Computed values

Formula & Space group & Method & Band gap E$_g$ including spin-orbit coupling (r2SCAN) [eV] & expt. \\
\hline
C6H9N3O2 & P21 & r2SCAN + SOC & 4.73 & - \\
GaSr$_3$Sb$_3$ & No. 64 & r2SCAN + SOC & 0.15 & - \\
Na$_2$PHS$_4$ & No. 31 & r2SCAN + SOC & 2.55 & - \\
KPb2Br5 & I4/mcm & r2SCAN + SOC & 2.73 & KPb2Br5 (monoclinic, P21/c): optical gap 3.46 eV (optical absorption edge) \\
C10H8Cl2N8Zn & Cc & r2SCAN + SOC & 3.54 & - \\
InMgRbO$_3$ & No. 63 & r2SCAN + SOC & 2.58 & - \\
ThCs$_2$Br$_8$ & No. 12 & r2SCAN + SOC & 2.38 & - \\
Li2CdZrSe4 & P2/m & r2SCAN + SOC & 0.70 & - \\